DFT results

Measurements on YCo (Cmcm) find a = 4.106, b = 10.358, c = 3.906 Å (single-crystal and powder diffraction, on the paper's own axes).
Task: estimate the r2SCAN result for CrB-type YCo in Cmcm.
Answer: lattice parameter along the a axis 4.613 Å, lattice constant b 7.986 Å, c-axis lattice parameter 4.520 Å, density 5.897 g cm⁻³, nearest-neighbor distance averaged over all atoms 2.576 Å and average distance between Y and its 6 nearest neighbours 2.892 Å

Task: estimate the r2SCAN result for the W-Mo compound W5Mo4 in I4/mmm (ε_[110] = +4.5%, uniaxial).
Answer: lattice parameter along the a axis 9.636 Å, c-axis lattice parameter 3.141 Å, density 14.87 g cm⁻³, nearest-neighbor distance averaged over all atoms 2.704 Å, shortest W–neighbor distance in the first coordination shell 2.704 Å and longest W bond length in the first coordination shell 2.817 Å

Experimentally, Ba2GdInSe5 (Cmc21) has a = 4.269, b = 18.79, c = 13.269 Å (153 K, diffraction, on the paper's own axes).
Task: estimate the PBE+D3 result for the barium gadolinium indium selenide Ba2GdInSe5 in Cmc2_1.
Answer: lattice parameter along the a axis 4.276 Å, lattice constant b 18.707 Å and c-axis lattice parameter 13.221 Å

Q: What does r2SCAN give for SrMg2Ag4 in I4/mmm (+3% uniaxial strain along [110])?
A: The lattice parameter along the a axis is 7.293 Å, the c-axis lattice parameter is 5.671 Å, the density is 6.256 g cm⁻³, the nearest-neighbor distance averaged over all atoms is 2.864 Å, the shortest Ag–neighbor distance in the first coordination shell is 2.812 Å and the longest Ag bond length in the first coordination shell is 3.505 Å.

Q: What does r2SCAN give for Ga substituting for B in Pt3B2 in R-3c (1 in 16)?
A: The lattice parameter along the a axis is 5.973 Å, the c-axis lattice parameter is 12.17 Å, the average nearest-neighbor distance at the 7-coordinate dopant site is 2.549 Å and the atomic volume change ΔΩ/Ω0 is 2.050 %.

Task: estimate the r2SCAN result for the calcium bismuth ruthenium oxide CaBi2RuO6 in R3.
Answer: lattice parameter along the a axis 5.783 Å and c-axis lattice parameter 14.53 Å

Q: What does r2SCAN give for Be3CdHg3S7 in R3m (-0.5% uniaxial strain along [0001])?
A: The lattice parameter along the a axis is 3.817 Å, the c-axis lattice parameter is 68.41 Å, the density is 5.573 g cm⁻³, the nearest-neighbor distance averaged over all atoms is 2.261 Å, the shortest Hg–neighbor distance in the first coordination shell is 2.452 Å and the longest Hg bond length in the first coordination shell is 2.540 Å.

Q: What does r2SCAN give for In2AlAs2Sb in I-4m2 (at 1.5 GPa)?
A: The lattice parameter along the a axis is 4.288 Å, the c-axis lattice parameter is 18.13 Å, the density is 5.264 g cm⁻³, the nearest-neighbor distance averaged over all atoms is 2.583 Å, the shortest As–neighbor distance in the first coordination shell is 2.490 Å and the longest As bond length in the first coordination shell is 2.635 Å.

Task: estimate the r2SCAN result for the scandium indium nitride Sc2InN3 in P-3m1.
Answer: lattice parameter along the a axis 3.240 Å, c-axis lattice parameter 7.838 Å, density 5.751 g cm⁻³, nearest-neighbor distance averaged over all atoms 2.266 Å, shortest N–neighbor distance in the first coordination shell 2.250 Å and longest N bond length in the first coordination shell 2.318 Å

In experiments on LaCuOTe (P4/nmm), a = 4.181, c = 9.342 Å (Rietveld refinement of powder diffraction).
Task: estimate the r2SCAN result for LaCuOTe (lanthanum copper oxytelluride) in P4/nmm.
Answer: lattice parameter along the a axis 4.178 Å and c-axis lattice parameter 9.376 Å

Q: What does r2SCAN give for substitutional gold on the platinum site (Au_Pt) (site 2 of 2) in V-W-Pt compound VWPt6 in P-6m2 (1/18 substitution)?
A: The lattice parameter along the a axis is 5.493 Å, the c-axis lattice parameter is 4.603 Å, the average nearest-neighbor distance at the 12-coordinate dopant site is 2.798 Å and the atomic volume change ΔΩ/Ω0 is 0.556 %.

Task: estimate the r2SCAN result for TiMo2Si2C5 in R3m (-2% (0001) biaxial strain).
Answer: lattice parameter along the a axis 3.105 Å, c-axis lattice parameter 41.26 Å, density 5.148 g cm⁻³, nearest-neighbor distance averaged over all atoms 1.926 Å, shortest Ti–neighbor distance in the first coordination shell 1.961 Å and longest Ti bond length in the first coordination shell 2.119 Å

Q: What does HSE06 give for Mg2Sn2P3As in C2 (+1.5% biaxial strain in the (001) plane)?
A: The lattice parameter along the a axis is 13.20 Å, the lattice constant b is 6.015 Å, the c-axis lattice parameter is 5.891 Å, the density is 3.623 g cm⁻³, the nearest-neighbor distance averaged over all atoms is 2.547 Å and the shortest As–neighbor distance in the first coordination shell is 2.602 Å.

In the lab, AlVTe2O8 (P21/c) shows a = 7.935 Å (298 K, X-ray diffraction, on the paper's own axes).
Q: What does MS2 give for AlVTe2O8 in P2_1/c?
A: The lattice parameter along the a axis is 7.964 Å, the lattice constant b is 4.826 Å, the c-axis lattice parameter is 17.600 Å and the unit-cell angle β is 112.80 deg.

Q: What does PBEsol give for the barium praseodymium zinc oxide BaPr2ZnO5 in I4/mcm?
A: The lattice parameter along the a axis is 6.666 Å and the c-axis lattice parameter is 11.49 Å.

Q: What does r2SCAN give for the Ba-Sr-Ca compound BaSr2Ca3 in P4/mmm?
A: The lattice parameter along the a axis is 4.756 Å, the c-axis lattice parameter is 13.56 Å, the density is 2.343 g cm⁻³, the nearest-neighbor distance averaged over all atoms is 4.029 Å and the shortest interatomic distance d_min is 4.005 Å.

In experiments on C6H12N2O8 (P-1), a = 6.149, b = 6.198, c = 7.364 Å (single crystal, 120 K, single-crystal X-ray diffraction, on the paper's own axes).
Q: What does HSE06+D3 give for C6H12N2O8 in P-1 (at 2 GPa)?
A: The lattice parameter along the a axis is 5.732 Å, the lattice constant b is 6.000 Å, the c-axis lattice parameter is 7.136 Å, the density is 1.811 g cm⁻³, the nearest-neighbor distance averaged over all atoms is 1.121 Å and the shortest O–neighbor distance in the first coordination shell is 1.001 Å.